Experimental results

## NdTe2 (P4/nmm, Z = 2, diffraction)
Experimental results
unit cell volume: 175.8 Å³, or 29.30 Å³ per atom

## C5H10I4S2 (P-1, Z = 2, 150 K, diffraction)
Experimental results
unit cell volume: 688 Å³, or 16.38 Å³ per atom

## Rb2MnF5 (tetragonal, P4/mmm, 8 atoms per cell)
Experimental results
unit cell volume: 154 Å³, or 19.26 Å³ per atom

## MnCO3 (calcite-type, R-3c, hexagonal axes, 30 atoms per cell, crystal structure refinement from earlier work)
Experimental results
unit cell volume: 307.8 Å³, or 10.26 Å³ per atom

## CsNdHgSe3 (Cmcm, 24 atoms per cell, 153 K, diffraction)
Experimental results
unit cell volume: 763.3 Å³, or 31.80 Å³ per atom

## C9H7NOS (P21/c, 76 atoms per cell, 296 K, diffraction)
Experimental results
unit cell volume: 783.3 Å³, or 10.31 Å³ per atom

## ReBe2 (MgZn2 type (C14), P63/mmc, Z = 4)
Experimental results
unit cell volume: 116.2 Å³, or 9.68 Å³ per atom

## Sr2FeMoO6 (I4/mmm, Z = 2, 298 K)
Experimental results
unit cell volume: 245.6 Å³, or 12.28 Å³ per atom

## Ca7Ni4Sn13 (P4/m, 24 atoms per cell, diffraction)
Experimental results
unit cell volume: 576.3 Å³, or 24.01 Å³ per atom

## Ga3Co (P42/mnm, 16 atoms per cell, diffraction)
Experimental results
unit cell volume: 250.3 Å³, or 15.64 Å³ per atom

## UPClO4 (Cmcm, 28 atoms per cell, single crystal, crystal structure determination)
Experimental results
unit cell volume: 428.5 Å³, or 15.30 Å³ per atom

## CsPbI3 (Pnma, Z = 4, powder X-ray diffraction)
Experimental results
unit cell volume: 892.2 Å³, or 44.61 Å³ per atom

## Cs2UCl6 (K2GeF6 type, P-3m1, 9 atoms per cell)
Experimental results
unit cell volume: 291.8 Å³, or 32.43 Å³ per atom

## La3Te4 (I-43d, Z = 4, diffraction)
Experimental results
unit cell volume: 892.5 Å³, or 31.88 Å³ per atom

## Pu2C3 (I-43d, 40 atoms per cell, in equilibrium with PuC0.87)
Experimental results
unit cell volume: 536.6 Å³, or 13.41 Å³ per atom

## TlReO4 (scheelite, I41/a, 24 atoms per cell)
Experimental results
unit cell volume: 442.4 Å³, or 18.43 Å³ per atom

## KC10 (Im-3, 132 atoms per cell, diffraction)
Experimental results
unit cell volume: 1478 Å³, or 11.19 Å³ per atom

## Tb2O3 (C-type cubic bixbyite, Ia-3, 80 atoms per cell, 300 K, powder XRD)
Experimental results
unit cell volume: 1236 Å³, or 15.45 Å³ per atom

## NdInAu (Fe2P type, P-62m, Z = 3, X-ray powder diffraction)
Experimental results
unit cell volume: 213.2 Å³, or 23.68 Å³ per atom

## GdCo3B2 (P6/mmm, 6 atoms per cell, diffraction)
Experimental results
unit cell volume: 67.76 Å³, or 11.29 Å³ per atom

## Na2S2O3 (P21/c, Z = 4, diffraction)
Experimental results
unit cell volume: 442.8 Å³, or 15.81 Å³ per atom

## Be3N2 (cI80, Ia-3, Z = 16)
Experimental results
unit cell volume: 543.3 Å³, or 6.79 Å³ per atom

## V4C3 (laitakarite type, R-3m, hexagonal axes, Z = 3)
Experimental results
unit cell volume: 205.1 Å³, or 9.77 Å³ per atom

## LuP5O14 (C2/c, 160 atoms per cell, 298 K, diffraction)
Experimental results
unit cell volume: 2004 Å³, or 12.52 Å³ per atom